DFT results

| formula | space group | case | method | remark | result | experiment |
|---|---|---|---|---|---|---|
| CrPS | No. 198 | - | r²SCAN | - | field gradient Vzz (S) 11.8 ×10²¹ V/m²; field gradient's asymmetry (S) 0.00; quadrupole coupling size (S) 19.8 MHz; highest NQR line (S) 9.88 MHz | - |
| C<sub>4</sub>H<sub>12</sub>O<sub>14</sub>P<sub>2</sub>Zn | No. 2 | - | r2SCAN+rVV10 | - | rms displacement along one axis at 298 K (Zn) 0.109 Å; rms displacement along one axis at 298 K (H) 0.186 Å; rms displacement along one axis at 298 K (C) 0.136 Å; rms displacement along one axis at 298 K (P) 0.103 Å; rms displacement along one axis at 298 K (O) 0.145 Å | - |
| alpha-chromium metal | - | - | B3LYP | in its own antiferromagnetic order | net moment 0.0 μB/atom | - |
| Ag4Au3Zn | C2/m | - | r²SCAN | - | states at the Fermi level per eV per atom of its element (Ag 4d) 0.035; states at the Fermi level per eV per atom of its element (Au 5d) 0.088; states at the Fermi level per eV per atom of its element (Zn 3d) 0.005 | - |
| Ta3Nb4Au2 | C2/m | - | r²SCAN | - | permittivity at 633 nm (ε1) -6.0; permittivity at 633 nm (ε2) 25 | - |
| cubic BAs | F-43m | C on As's site next to C on As's site | HSE06 | shallow levels aren't counted | highest stable charge 0 e; lowest stable charge -2 e | - |
| CuSbAsTe | No. 166 | - | r2SCAN+rVV10 | - | permittivity at 633 nm (ε1) 4.7; permittivity at 633 nm (ε2) 10 | - |
| EuAsO2Cl | P21/m | - | r²SCAN | - | net moment 1.4 μB/atom | - |
| Ni<sub>2</sub>HfSi<sub>2</sub> | No. 139 | - | HSE06 | - | volume 13 Å³/atom | - |
| CaNa<sub>6</sub>Cl<sub>8</sub> | No. 225 | - | r²SCAN | - | mean Bader charge (Na) 0.89 e; mean Bader charge (Ca) 1.58 e; mean Bader charge (Cl) -0.86 e | - |
| Al<sub>2</sub>Ru | No. 70 | hole-type charge carriers | HSE06 + spin-orbit coupling | - | Seebeck coefficient at 600 K (doping 1e+18 per cm³) 398 μV/K; Seebeck coefficient at 600 K (doping 1e+19 per cm³) 217 μV/K; Seebeck coefficient at 600 K (doping 1e+20 per cm³) 73 μV/K | - |
| P4/mmm FeNi(101) on P21/c As2Se3(010) | - | - | r2SCAN+rVV10 with HSE06 band edges | this method failed a lab check: a barrier's change between two metals on one substrate | electron barrier 1.45 eV; hole barrier 0.51 eV | - |
| ScO<sub>2</sub>H<sub>2</sub>Cl | No. 11 | - | r2SCAN+rVV10 | - | mean Bader charge (Sc) 2.14 e; mean Bader charge (O) -1.30 e; mean Bader charge (H) 0.60 e; mean Bader charge (Cl) -0.74 e | - |
| Na<sub>4</sub>OI<sub>2</sub> | No. 139 | - | HSE06 | - | volume 25 Å³/atom | volume 24.67 Å³/atom (diffraction) |
| In<sub>2</sub>PdBr<sub>4</sub>Cl<sub>2</sub> | No. 139 | -0.5% strain applied along the [001] axis | HSE06 | - | calculated smallest direct gap 1.039 eV | - |
| MoWTa<sub>2</sub>S<sub>8</sub> | No. 156 | - | HSE06 | - | density of states within about 0.4 eV of the Fermi level 0.276 states/eV per atom | - |
| Fm-3m Pt(110) on P63/mmc InGaO3(11-20), fit 2 | - | - | r2SCAN+rVV10 | - | shortest distance across 2.12 Å; interface dipole 1.10 eV | - |
| tetradymite (Bi2Te2S) | R-3m | - | vdW-DF3-opt2 | - | energy of formation -0.3 eV/atom | - |
| strontium yttrium tantalate (Sr<sub>2</sub>YTaO<sub>6</sub>) | No. 14 | - | r²SCAN | - | percent change of axes for 1 percent of volume (a) 0.32; percent change of axes for 1 percent of volume (b) 0.33; percent change of axes for 1 percent of volume (c) 0.33 | - |
| Y3Sc7Pt4 | C2/m | - | r²SCAN | - | magnetisation 0.12 T; spin polarisation at Fermi level 12 % | - |
| Au2GaGe | R3m | - | r²SCAN | - | permittivity at 633 nm (ε1) -31; permittivity at 633 nm (ε2) 20 | - |
| a-Ga<sub>0.66</sub>In<sub>0.34</sub>O<sub>1.5</sub> | - | - | r2SCAN+rVV10 | a learned potential made the glass | density 5.89 g/cm³ | - |
| AlWB<sub>4</sub> | No. 71 | - | r²SCAN | - | interband ε2 (3 eV) 12; interband ε2 (5 eV) 13 | - |
| CdZnGe2As4 | I-4 | (121) surface | r²SCAN | - | surface energy 0.7 J/m2 | - |